According to DFT-PBE, rock-salt TiC (Fm-3m) has a V/N of 10.2 Å³ per atom. Measurements on it find a volume of 10.13 Å³/atom (diffraction).

According to DFT-r2SCAN, Sr₂Ag₂ZrS₅ (C2/m) has a V/N of 22.6 Å³ per atom.

At the r2SCAN+rVV10 level, Cs₂Tl₂IBr₃ (R-3m) shows a V/N of 42.7 Å³ per atom.

At the DFT-PBEsol level, SrSi2 (P-3m1) shows a V/N of 22.7 Å³ per atom. Experiment gives SrSi2 (P4132) a volume of 23.26 Å³/atom (diffraction).